DFT results

- Cd0.886Zn0.114Te in F-43m, random alloy: hybrid DFT (HSE06) theoretical band gap with SOC 1.37 eV, theoretical band gap bowing parameter 0.24 eV
- C14H18F6N2O2 in P-1: r2SCAN+rVV10 mean C Bader volume 6.7 Å^3, mean H Bader volume 6.4 Å^3, mean O Bader volume 17.2 Å^3, mean N Bader volume 10.8 Å^3, mean F Bader volume 14.6 Å^3
- C17H10BrNO3 in P-1, triclinic: r2SCAN+rVV10 mean C Bader volume 9.5 Å^3, mean H Bader volume 6.4 Å^3, mean O Bader volume 15.2 Å^3, mean N Bader volume 15.1 Å^3, mean Br Bader volume 35.8 Å^3
- YAuGe in P-62m, hexagonal: hybrid DFT (HSE06) theoretical band-gap energy 0.00 eV [measured: YAuGe (P63mc): band gap 0 eV (a metal, no gap)]
- Cs2SnIBrCl2 in I4mm, tetragonal: r2SCAN+rVV10 shifted to the HSE06 gap static refractive index n(0) 2.01, electronic dielectric constant 4.04, index of refraction n for 589 nm light 2.47, optical birefringence (λ → ∞) 0.041, birefringence value (Δn) at λ = 589 nm 0.549, direct absorption onset at α = 1 μm⁻¹ 2.03 eV
- CuFe2S4 in R3m, rhombohedral: DFT (r2SCAN) conduction-band effective mass 2.70 m_e
- RuPd3As2 in Ibam, orthorhombic: DFT (r2SCAN) ΔE_f -0.36 eV/atom
- NiRhPt6 in P4/mmm, tetragonal: DFT (r2SCAN) ΔE_f -0.06 eV/atom
- HfTiCSb in P-6m2, hexagonal: DFT (r2SCAN) worst-axis ρ_0λ 21.3 ×10⁻¹⁶ Ω m²
- Ta5Cu in C2/m, monoclinic: DFT (r2SCAN) PDOS(E_F) of tantalum 5d orbitals per eV per atom of Ta 0.74, PDOS(E_F) of copper 3d orbitals per eV per atom of Cu 0.17
- In3Ga3Se4Te2 in Cm, monoclinic: rVV10 ΔE_f -0.44 eV/atom
- V4InC2As in P-6m2, hexagonal: DFT-PBEsol N(E) within ~0.4 eV of E_F 0.615 states/eV per atom